Calculated properties

r²SCAN run on Mn₂Ni₅Pt (space group No. 55) finished: magnetic moment per atom = 1.38 Bohr magnetons per atom
r2SCAN+U run on NaNiRuF₆ (space group No. 12) finished: magnetic moment per atom = 0.11 Bohr magnetons per atom
r²SCAN run on SrHgHfZrO₆ (space group No. 7) finished: magnetic moment per atom = 0.00 Bohr magnetons per atom
r²SCAN run on Fe₃Al₃Ge₂ (space group No. 2) finished: magnetic moment per atom = 0.00 Bohr magnetons per atom
r²SCAN run on lithium strontium germanate (space group No. 152) finished: magnetic moment per atom = 0.00 Bohr magnetons per atom
r²SCAN run on fluorite-type strontium bromide finished: magnetic moment per atom = 0.00 Bohr magnetons per atom
WC run on RbVS₂ (space group No. 166) finished: magnetic moment per atom = 0.50 Bohr magnetons per atom
r²SCAN run on VFe₆Ge (space group No. 123) finished: magnetic moment per atom = 0.00 Bohr magnetons per atom
r2SCAN+U run on Cs3Hg2NiF9 (space group P-3m1) finished: magnetic moment per atom = 0.00 Bohr magnetons per atom
optB88-vdW run on GeCrTe3 (space group R-3) finished: magnetic moment per atom = 0.60 Bohr magnetons per atom [observed: saturation moment per atom 0.6 μB (layered van der Waals honeycomb, single crystal, 2 K, isothermal magnetization)]
r²SCAN run on SrGa₄Al₈O₁₉ (space group No. 194) finished: magnetic moment per atom = 0.00 Bohr magnetons per atom
DFT-LDA run on VSn₃ (space group No. 139) finished: magnetic moment per atom = 0.69 Bohr magnetons per atom
r2SCAN50 run on MoBiF₆ (space group No. 148) finished: magnetic moment per atom = 0.38 Bohr magnetons per atom
r2SCAN+U+rVV10 run on Rb3V2Cl9 (space group P63/mmc) finished: magnetic moment per atom = 0.29 Bohr magnetons per atom
r²SCAN run on KGd(BH4)4 (space group P21/c) finished: magnetic moment per atom = 0.32 Bohr magnetons per atom
HSEsol run on Ca₃CdZrTi₃O₁₂ (space group No. 3) finished: magnetic moment per atom = 0.00 Bohr magnetons per atom
r²SCAN run on Zr₂Rh₅Ga (space group No. 123) finished: magnetic moment per atom = 0.00 Bohr magnetons per atom
r2SCAN+U run on CaYFeO4 (space group P4/nmm) finished: magnetic moment per atom = 0.00 Bohr magnetons per atom
r2SCAN+U run on NiAsO₃ (space group No. 14) finished: magnetic moment per atom = 0.00 Bohr magnetons per atom
r2SCAN+U run on Ca₂FeAl₂Si₃O₁₃ (space group No. 11) finished: magnetic moment per atom = 0.00 Bohr magnetons per atom
r²SCAN run on CoRh6Ga5 (space group Immm) finished: magnetic moment per atom = 0.22 Bohr magnetons per atom
DFT-LDA run on FePb (space group No. 65) finished: magnetic moment per atom = 1.27 Bohr magnetons per atom
HSE run on ordered PbMnS₁.₅Te₀.₅ (space group No. 6) (remark: not the ground state) finished: magnetic moment per atom = 1.25 Bohr magnetons per atom
GGA-PBEsol run on Co3Ni (space group P63/mmc) finished: magnetic moment per atom = 1.36 Bohr magnetons per atom
r2SCAN+rVV10 run on HfSBr (space group No. 160) (remark: the magnetic order is undecided) finished: magnetic moment per atom = 0.27 Bohr magnetons per atom
r²SCAN run on Y₂Co₁₇ (space group No. 194) finished: magnetic moment per atom = 1.50 Bohr magnetons per atom [observed: saturation moment per atom 1.47 μB (Th2Ni17 type, 4.2 K)]
HSE run on Rh₂CoAl (space group No. 225) finished: magnetic moment per atom = 0.64 Bohr magnetons per atom
GGA-PBEsol run on CaV₂In₄ (space group No. 139) (remark: not the ground state) finished: magnetic moment per atom = 0.12 Bohr magnetons per atom
r²SCAN run on K3MnN3 (space group C2/m) finished: magnetic moment per atom = 0.00 Bohr magnetons per atom
HSE run on Co₂NiIr₂Al₅ (space group No. 1), Cm order finished: magnetic moment per atom = 0.23 Bohr magnetons per atom
r²SCAN run on Ta2AuC (space group P63/mmc) finished: magnetic moment per atom = 0.00 Bohr magnetons per atom
r²SCAN run on Ni4IrCu3 (space group P2/c) finished: magnetic moment per atom = 0.38 Bohr magnetons per atom